Ca2GaSi2 in #12 was studied in DFT (r2SCAN), where its avg. Bader charge (Ca) equals 1.35 e, its avg. Bader charge (Ga) equals -0.62 e and its avg. Bader charge (Si) equals -1.04 e.
Cd2GeAs4 in #62 was studied in r2SCAN with spin–orbit coupling (remark: The undoped crystal's own electrons and holes change the coefficient by 10 μV/K or more up to 10¹⁸ per cm³ at 600 K and up to 10¹⁹ at 900 K, and the second set's often at heavier doping and lower temperature too. Those values, of which some even have their sign reversed, hang on the gap, and on giving electrons and holes the same relaxation time. r2SCAN usually makes a gap too narrow. HSE06 gives these bands a gap of 0.66 eV), where its Seebeck coefficient S of the undoped material at 300 K equals -392 μV/K, its Seebeck coefficient S of the undoped material at 600 K equals -226 μV/K and its Seebeck coefficient S of the undoped material at 900 K equals -152 μV/K.
Within hybrid DFT (HSE06), a vacancy of Zn next to a vacancy of Zn in InGaZnO4 in P2/m (an ordered alloy) (remark: v_Zn–v_Zn can rearrange into a lower defect) is found to have a net magnetic moment of the defect with charge -1 of 1 μ_B and a net magnetic moment of the defect with charge -3 of 1 μ_B.
C30H30N4O8 in P-1 was studied in r2SCAN+rVV10, where its energy above the ground-state hull equals 166 meV per atom, its cohesive energy E_c equals 5.05 eV per atom and its mass density equals 1.51 g cm⁻³.
YCm4N5 in #87 was studied in DFT (r2SCAN), where its formation enthalpy with spin-orbit coupling equals -1.647 eV per atom and its N(E_F) with SOC equals 0.10 per eV per atom.
ScHf4Zr4 in #139 was studied in DFT (r2SCAN), where its intensity reflection coefficient at 450 nm equals 49 %, its intensity reflection coefficient at 550 nm equals 52 %, its intensity reflection coefficient at 633 nm equals 58 % and its intensity reflection coefficient at 650 nm equals 59 %.
SrAuIn2Ge in I4mm was studied in PBEsol with spin–orbit coupling, where its plasma energy ħω_p along a equals 5.0 eV and its ω_p (E ∥ c) equals 2.8 eV.
Within hybrid DFT (HSE06), Cu2InGaO4 in P-3m1 is found to have a net magnetic moment μ of 0.00 μB per atom.
Within DFT (r2SCAN), brunogeierite (iron orthogermanate) is found to have a local spin moment on Fe of 3.46 μ_B. When it is measured, the ordered moment is 3 μB (for Fe, give or take 0.1, in a non-coplanar order with six propagation vectors, by neutron diffraction, on a single crystal).
Mo_Hf in o-hafnia in #29 was studied in DD-RSH-CAM (remark: further charges may be stable), where its ZPL energy for hole capture by the -1 charge state equals 4.21 eV, its Franck–Condon relaxation energy on hole trapping by the -1 charge state equals 1.32 eV, its mean energy of the phonons coupled to hole capture by a centre of charge -1 equals 64 meV, its HR factor S, lower limit (h⁺ capture, charge state -1) equals 20.7, its classical nonradiative hole-trapping barrier (defect charge -1 before capture) equals 1.58 eV and its E_em (radiative h⁺ capture, initial charge -1) equals 2.89 eV.
Within r2SCAN+rVV10, Ga2GeSb in Pm is found to have a net magnetic moment μ of 0.00 μB per atom.
Within hybrid DFT (HSE06), SrAgSnTe3 in #11 is found to have a calculated band-gap energy of 0.00 eV.
Within DFT (r2SCAN), Zr12RhIn3 in P4/mmm is found to have a volume-normalized absorption cross section of a small nanosphere in water (400–700 nm) of 16 μm²/μm³ and a volume-normalized absorption cross section of a small nanosphere in water (700–1350 nm) of 4.2 μm²/μm³.
Within DFT (r2SCAN), YSc2Ga9 in #123 is found to have a volume-normalized absorption cross section of a small nanosphere in water (400–700 nm) of 9.6 μm²/μm³ and a volume-normalized absorption cross section of a small nanosphere in water (700–1350 nm) of 3.8 μm²/μm³.
Sr2PdAu3Al4 in #115 was studied in DFT (r2SCAN), where its 11 component of the elastic stiffness tensor in Voigt notation equals 136 GPa, its 12 component of the elastic stiffness tensor in Voigt notation equals 41.3 GPa, its 13 component of the elastic stiffness tensor in Voigt notation equals 71.0 GPa, its 33 component of the elastic stiffness tensor in Voigt notation equals 110 GPa, its 44 component of the elastic stiffness tensor in Voigt notation equals 31.8 GPa and its 66 component of the elastic stiffness tensor in Voigt notation equals 20.7 GPa.
Within hybrid DFT (HSE06), Sc_Hf-Y_Hf in HZO in #7 (an ordered alloy) (remark: the host may rearrange around Sc_Hf–Y_Hf(+1)) is found to have a (+1/0) level relative to the valence band maximum of 0.60 eV and a (+1/0) level's depth below the conduction band minimum of 4.98 eV.